potassium metatantalate (No. 38)
functional: r²SCAN
V/N: 12.8 Å3/atom
measured: KTaO3 (Pm-3m): volume 12.69 Å³/atom (298 K, diffraction)

titanium cobalt selenide (Ti6CoSe2) (No. 189)
functional: MACE-MPA-0 (machine-learned potential)
V/N: 15.5 Å3/atom

titanium oxide (Ti8O15) (No. 12)
functional: r²SCAN
V/N: 11.4 Å3/atom
measured: Ti8O15 (P-1): volume 10.51 Å³/atom (diffraction)

hafnium tin sulfide (HfSn2S6) (No. 148), at 0.5 GPa
functional: optB88-vdW
V/N: 23.0 Å3/atom

NaBi3O4At2 (Amm2)
functional: r²SCAN
V/N: 22.4 Å3/atom

barium silver bismuth sulfide (BaAgBiS3) (No. 11)
functional: MACE-MPA-0 (machine-learned potential)
V/N: 27.2 Å3/atom

ordered Sn0.4Ge0.6Se (No. 71)
functional: PET-MAD-S 1.6 (machine-learned potential)
V/N: 24.4 Å3/atom

ordered Ba0.25Sr0.75O (No. 65)
functional: rigid-ion Morse (force field)
V/N: 17.9 Å3/atom

potassium cobalt oxide (K2CoO3) (No. 63)
functional: r²SCAN
V/N: 17.9 Å3/atom

Y-Ni-In compound Y3Ni2In3 (No. 189)
functional: r²SCAN
V/N: 22.0 Å3/atom

rubidium iron bromide (RbFe2Br6) (No. 5)
functional: r2SCAN+U+rVV10
V/N: 36.0 Å3/atom

strontium monoaluminate (No. 227)
functional: PET-MAD-S 1.6+D3(BJ) (machine-learned potential)
V/N: 11.5 Å3/atom
measured: SrAl2O4 (P21): volume 13.71 Å³/atom (diffraction)

lithium magnesium fluoride (Li2MgF4) (No. 91)
functional: r²SCAN
V/N: 10.0 Å3/atom

Nb4Cr2FeBe6 (R-3m)
functional: r²SCAN
V/N: 12.2 Å3/atom

Zr3TiC4 (Pm-3m)
functional: r²SCAN
V/N: 12.4 Å3/atom

MoFe3Co (Cm)
functional: r²SCAN
remark: doubtful
V/N: 12.3 Å3/atom